First-principles data

monoclinic InVO4 (C2/m), C substituting for O (site 4 of 5), 1 in 16 by HSE06 (remark: doubtful: differences from other cells or methods may come from unequal k-meshes, smearings or other settings) => largest local magnetic moment (spin contribution) 0.929 μB
Sr2BiZrO6 (P21/c) by r2SCAN => hyperbolic bandwidth 0.00 eV, mean ε2 over 800–2500 nm (interband only, no Drude term) 0.00
orthorhombic YF3(010)/orthorhombic Ba5Sb4(201) stack by r2SCAN+rVV10 with HSE06 band edges => VBO (YF3 − Ba5Sb4) -6.94 eV, CBO (YF3 − Ba5Sb4) 2.66 eV
Ca6Co5O15 (C2) by r2SCAN+U => formation energy -2.1 eV per atom
B1 TiC, uniaxial ε_[110] = +1.5%, ε⊥ = 0 by PET-OMat-S (machine-learned potential) => wavenumber of the lowest-lying optical phonon at the Brillouin zone centre (negative if imaginary) 441.9 cm-1
Si2CO6 (Cmcm) by r2SCAN+rVV10 => volume 14 Å3/atom
ErH2(BH4) (P21/m) by r2SCAN+rVV10 => formation energy -0.4 eV per atom
CoF3 (C2/c) by r2SCAN+U => hole eff. mass (16° from bc-plane normal) 3.6 mₑ, mh* along b 14 mₑ, hole effective mass mh* at 16° from [001] 17 mₑ
Y2Ag2In3 (C2/m) by PET-OMat-S (machine-learned potential) => VRH shear modulus G 25.51 GPa, Hill Young's modulus EH 67.75 GPa, ν (Hill average) 0.328, aggregate compressional wave velocity VP 3.694 km/s, vt (polycrystal) 1.869 km/s, θD from the mean sound velocity 216.3 K
Mg3Pd2Ag3 (P-62m) by r2SCAN => phonon-limited in-plane resistivity ρab at 300 K 5.305 μΩ·cm, phonon-limited resistivity along the c axis at 300 K 7.572 μΩ·cm, electron-phonon coupling parameter 0.250, mean free path of electrons at 300 K 20.82 nm
WSeTe (C2/m) by HSE06+D3(BJ) (remark: doubtful: it includes the strain energy of another functional's geometry) => formation energy -0.3 eV per atom
C8H12N2O6 (P21/c) by HSE06 => calculated Eg 5.1 eV
ReSSe (I-4m2), neutral interstitial H, 24 atoms per supercell by HSE06 => calculated largest spacing between adjacent energy levels near the Fermi level 0.678 eV, calculated HOMO-LUMO energy gap ΔEHL 0.000 eV [measured: undoped ReSSe (alloy, P-1): optical gap = 1.39 eV (exciton peak in optical absorption)]
Chevrel-phase Mo3Te4 by r2SCAN+rVV10 => crystal density 7.40 g/cc, energy relative to competing phases -29 meV atom⁻¹, E_coh 4.29 eV per atom, density of states at the Fermi level 0.37 per eV per atom
Na2VO(P2O7) (P21/c) by r2SCAN+U shifted to the HSE06 gap => n (λ = 589 nm, E at 27° to c) 1.62, refractive index at 589 nm for light polarized at 36° to a 1.69, refractive index along the b axis at 589 nm 1.70
CaAgF3 (Pnma) by r2SCAN => shear modulus 20.2 GPa, Young's modulus 55.2 GPa, Poisson ratio 0.37, crystal density 4.52 g/cc, hydrostatic bulk modulus 68.4 GPa, universal anisotropy index A^U 0.59
SrCu9Si2 (I41/amd) by r2SCAN => bare conduction-electron plasma energy Ep 4.01 eV, lowest bare plasma energy over all polarisations 3.86 eV, energy of the lowest-lying plasmon 13.73 eV, negative of the ratio of the real to the imaginary part of the permittivity at 633 nm 0.80, solar absorptance of an opaque sample 31 %, VLT (10 nm film) 37 %
beta1-NiZn (P4/mmm) by r2SCAN => total magnetic moment per atom 0.0 μB/atom
Cs6AgAu2Br3 (C2/m) by r2SCAN+rVV10 => principal EFG component Vzz at the Ag site 0.154 ×10²¹ V/m², EFG asymmetry (Ag) 0.14
HgCd2Se3 (Cc), interstitial Se by r2SCAN+rVV10 with HSE06 band edges => number of unpaired electrons per defect of charge +2 0.00, number of unpaired electrons per defect of charge +1 1, number of unpaired electrons per defect of charge 0 0.00
Sc3As2Te (I4/mmm) by r2SCAN => ħΩ_p 3.9 eV, root mean square electron velocity on the Fermi surface 0.64 ×10⁶ m/s, N(EF) for both spins 0.31 per eV per atom, dimensionless electron–phonon coupling (EPC) strength λ 0.23, λtr 0.29, λtr-weighted median phonon energy 23 meV
ScZrPt2Sn2 (R3m) by r2SCAN => perceptual lightness L* 74, a* value -3, CIE b* -7, C* value in CIELAB color space 7
Cu(HSeO3)2 (P21/c) by r2SCAN => H–O nearest-neighbor distance 1.00 Å, Se–O nearest-neighbor distance 1.68 Å, Cu–O nearest-neighbor distance 1.94 Å
Zr8O3N (C2/m) by r2SCAN => crystal density 6.77 g/cc, energy relative to competing phases 56 meV atom⁻¹, E_coh 6.68 eV per atom, density of states at the Fermi level 0.27 per eV per atom